Calculated properties

At the DFT (PBEsol) level, Ni2CuIn (#119) shows a lowest optical phonon at the zone centre (negative if imaginary) of 136.6 cm⁻¹, a resistivity from phonons at 300 K (in the basal plane) of 7.731 μΩ cm, a resistivity from phonons at 300 K (along c) of 5.725 μΩ cm, an electron-phonon coupling constant λ of 0.168 and an electrons' mean free path at 300 K of 12.95 nm.

At the Boltzmann equation in r²SCAN+U, with Zn's mass set to 58.7 level, ZnNiO2 (#123) (temperature: 300, grain: 20, mass of: Zn, mass: 58.7) (remark: without scattering by spins) shows a mean lattice thermal conductivity at 300 K by the Boltzmann equation in r2SCAN+U, with one element's mass changed of 20.77 W/(m K), a lattice thermal conductivity in its best direction at 300 K by the Boltzmann equation in r2SCAN+U, with one element's mass changed of 21.38 W/(m K), a lattice thermal conductivity in its worst direction at 300 K by the Boltzmann equation in r2SCAN+U, with one element's mass changed of 19.54 W/(m K), a ratio of the best direction's lattice thermal conductivity to the worst's at 300 K by the Boltzmann equation in r2SCAN+U, with one element's mass changed of 1.09, a mean lattice thermal conductivity with one isotope of each element at 300 K by the Boltzmann equation in r2SCAN+U, with one element's mass changed of 21.17 W/(m K) and a lattice thermal conductivity along a at 300 K by the Boltzmann equation in r2SCAN+U, with one element's mass changed of 21.38 W/(m K).

At the r²SCAN+D3(BJ)-ATM level, C4H12I2CuN20 (#104) shows a net magnetic moment of 0.03 μB per atom.

According to PBEsol+U, MgNi2O4 (#88) has a static dielectric constant of 14.1.

At the BEEF-vdW level, ordered SbNTe0.5Se0.5 (#2) (remark: doubtful: it relaxed to a cell whose proportions differ from the given one's by over 8%) shows a volume of 37.7 Å³ per atom.

According to r²SCAN + SOC, conduction-band electrons in Cu2CdSiSe4 (#121) (remark: The undoped crystal's own electrons and holes change the coefficient by 10 μV/K or more up to 10¹⁸ per cm³ at 900 K, and the second set's often at heavier doping and lower temperature too. Those values hang on the gap, and on giving electrons and holes the same relaxation time. r2SCAN usually makes a gap too narrow. HSE06 gives these bands a gap of 1.45 eV) has a Seebeck coefficient at 900 K (doping 1e+18 per cm³) of -330 μV/K, a Seebeck coefficient at 900 K (doping 1e+19 per cm³) of -192 μV/K and a Seebeck coefficient at 900 K (doping 1e+20 per cm³) of -86 μV/K.

According to DFT (r2SCAN), SrPd3As (#129) has a nearest neighbours (Pd–As) of 2.39 Å and a nearest neighbours (Sr–Pd) of 3.13 Å.

At the r²SCAN+rVV10 level, CFN (#129) shows a volume of 16.5 Å³ per atom.

According to BSE on r²SCAN, RbH2I3O9 (#1) has a linear dichroism of the O K edge of 9.12 Mb and a depth of the O K edge's first peak under the conduction band by the Bethe-Salpeter equation of 2.4 eV.

At the hybrid DFT (HSE06) level, Rh3Sn4(10-11) surface (#166) (film thickness 3.5 Å) shows a density of states within about 0.2 eV of the Fermi level of 0.622 states/eV per atom.

At the vdW-DF2 level, a (110) film of FeCo5Al4 (about 8 Å thick) shows a net magnetic moment of 0.48 μB per atom.

According to hybrid DFT (HSE06), ordered AgAlS0.5Te0.5Se (#5) ((001)-plane biaxial strain: -1%) has a theoretical band gap of 2.37 eV.

At the r²SCAN with HSE06 band edges level, interstitial H in AgZnPO4 (P21) shows a transition level above valence band (+1/-1) of 2.94 eV and a transition level below conduction band (+1/-1) of 0.95 eV.

According to DFT (r2SCAN), La2YNi (#62) (remark: the magnetic order is undecided) has a largest atomic moment of 0.03 μB, a magnetisation of 0.03 T and a size of the spin polarisation at Fermi level of 4 %.

At the r²SCAN+D3(BJ) level, Mg2Hg4S3Se3 (#10) shows a density of states within about 0.4 eV of the Fermi level of 0.218 states/eV per atom.

At the r²SCAN+rVV10 level, nickel disulfide (#227) shows a formation energy of -0.34 eV per atom. Experiment gives NiS2 (Pa-3) a formation enthalpy of -131.4 kJ/mol, or -0.454 eV/atom (298 K).

According to hybrid DFT (HSE06), Pb5CdS5Se (#156) ([0001] axis strained uniaxially by -1%) has a lattice constant a of 4.199 Å, a lattice constant c of 20.29 Å, a density of 7.437 g/cm³, a mean distance to the nearest neighbour of 2.931 Å, a shortest distance from S to its first shell of neighbours of 2.801 Å and a longest distance from S to its first shell of neighbours of 2.990 Å.

According to hybrid DFT (HSE06), SrZn2N2 (#164) has a theoretical band gap of 1.66 eV. Experimentally, SrZn2N2 (P-3m1) has a band gap of 1.6 eV (powder).

At the r²SCAN+rVV10 level, P213 RhSi(100) on I4/mmm Sr4As2O(001) shows a shortest distance across of 2.70 Å and an interface dipole of 1.84 eV.

According to r²SCAN+rVV10 with HSE06 band edges, a Se interstitial in Al2TeSe2 (#109) (growth conditions giving the lowest defect formation energy) has a formation energy with Fermi level in mid gap of 1.15 eV.

According to DFT (PBEsol), potassium hexafluorotantalate (#166) (remark: doubtful: two programs disagree under PBEsol) has a lowest optical phonon at the zone centre (negative if imaginary) of -27.01 cm⁻¹.

At the DFT (r2SCAN) level, Sr3CdIrO6 (R-3c) shows a highest mode slope of 4.8 cm-1/GPa, a highest mode Gruneisen parameter of 0.92, a least Gruneisen parameter of modes from 50 cm-1 of 0.67 and a bulk modulus of 115 GPa.

According to DFT (r2SCAN), V6Cr5Ge (#71) has a magnetisation of 0.045 T and a spin polarisation at Fermi level of -37 %.

According to DFT (r2SCAN), lithium peroxide (#12) has an electron density of states mass of 2.0 m_e, an effective density of conduction states at 300 K of 7.1e+19 per cm³, a distance to the next conduction band of 4.17 eV, a hole mass of 2.7 m_e, a hole density of states mass of 4.2 m_e and an effective density of valence states at 300 K of 2.1e+20 per cm³.